DFT results

RbNiRuCl$_{6}$ [P312, trigonal] by HSE06 => computed band gap 2.12 eV
HgGa$_{2}$S$_{2}$ [R-3m, rhombohedral] by rev-vdW-DF2 => computed band gap 1.33 eV
FeNiIr$_{4}$Ga$_{2}$ [P4/mmm, tetragonal] by HSE06 => computed band gap 0.00 eV
MgCl2·4H2O [Pbcn] by r2SCAN+rVV10 => computed band gap 5.98 eV
Mg$_{4}$AgAl$_{3}$ [P4/mmm, tetragonal] by HSE06 => computed band gap 0.00 eV
Pb$_{15}$CoS$_{48}$ [Cm, monoclinic] by HSE06 => computed band gap 0.90 eV
TlAl$_{7}$Cr$_{7}$SnSb$_{8}$O$_{48}$ [C2, monoclinic] by r2SCAN+U => computed band gap 0.57 eV
SrP$_{2}$ [P2$_{1}$/c, monoclinic] by GW (G0W0 from r2SCAN) => computed band gap 1.73 eV [expt.: band gap = 1.3 eV (UV-vis spectroscopy)]